How well do first-principles methods describe α-MoO3 (Pnma)?

Highest zone-center phonon (calculated without LO-TO splitting): calculated: rev-vdW-DF2 1017 cm⁻¹; vdW-DF-cx 1027 cm⁻¹; HSEsol 1111 cm⁻¹; r2SCAN 1059 cm⁻¹; optB88-vdW 1012 cm⁻¹; vdW-DF3-opt2 1018 cm⁻¹; r²SCAN0 1124 cm⁻¹; SCAN 1059 cm⁻¹; LDA 1045 cm⁻¹; MS2 1047 cm⁻¹; PET-MAD, harmonic, on a structure that the potential relaxed and DFT didn't 1016 cm⁻¹; PBEsol 1037 cm⁻¹; r²SCAN+rVV10 1058 cm⁻¹; rVV10 994 cm⁻¹ | experiment: 1000 cm⁻¹ (298 K, b_u Mo-O1 stretch, infrared spectroscopy); 996 cm⁻¹ (orthorhombic alpha, 300 K, micro-Raman); 992 cm⁻¹ (alpha, orthorhombic layered, 300 K, micro-Raman); 995 cm⁻¹ (α, orthorhombic, powder, Raman-active modes only, Raman scattering)
Density: calculated: r²SCAN+rVV10 4.83 g/cm³; rVV10 4.624 g/cm³; rev-vdW-DF2 4.68 g/cm³; PBEsol 4.593 g/cm³; r2SCAN 4.6 g/cm³; HSE06+D3 4.75 g/cm³; r²SCAN+D4 4.76 g/cm³; r²SCAN+U 4.61 g/cm³ | experiment: 4.7 g/cm³ (298 K); 4.692 g/cm³ (orthorhombic); 4.72 g/cm³ (molybdite, calculated from X-ray cell)
Debye temperature: calculated: r²SCAN+rVV10 452 K | experiment: 340 K (calorimetric, specific heat)
Heat capacity at 300 K: calculated: r²SCAN+rVV10 72.8 J/(K mol MoO3) | experiment: 75 J/(mol K) (heat capacity, orthorhombic, 298 K); 17.92 cal/(mol K) (heat capacity, 298 K)
Formation energy: calculated: PBEsol -1.945 eV/atom; the RPA on formation and cohesion (on PBEsol's orbitals) -1.85 eV/atom; rev-vdW-DF2 -2.082 eV/atom; vdW-DF-cx -1.961 eV/atom; vdW-DF3-opt2 -2.055 eV/atom; LDA -2.182 eV/atom; r²SCAN0 -1.947 eV/atom; HSEsol -1.891 eV/atom; MS2 -1.895 eV/atom; r²SCAN+D4 -2.07 eV/atom; vdW-DF2 -2.235 eV/atom; r2SCAN -2.041 eV/atom; BEEF-vdW, with its ensemble's spread -1.913 eV/atom; PET-OMATPES (a learned potential that was trained on r²SCAN), at its own relaxed structure and not DFT's -2.04 eV/atom | experiment: -180 kcal/mol, or -1.95 eV/atom (formation enthalpy)
Band gap: calculated: LAK 2.80 eV; RPBE 1.59 eV; PBEsol 1.69 eV; GW (G0W0@r²SCAN) 3.64 eV; PBE 1.73 eV; rev-vdW-DF2 1.75 eV; CAM-B3LYP, on the r²SCAN+rVV10 structure 6.36 eV; mTASK 2.83 eV; LDA 1.54 eV; rSCAN 2.31 eV; SCAN 2.03 eV; HLE17, on the r²SCAN+rVV10 structure 2.07 eV; r2SCAN 2.31 eV; optB86b-vdW 1.82 eV | experiment: 2.9 eV (crystalline); 3.05 eV (optical gap, approximate); 3.0 eV (orthorhombic layered); 3.2 eV (orthorhombic alpha-MoO3)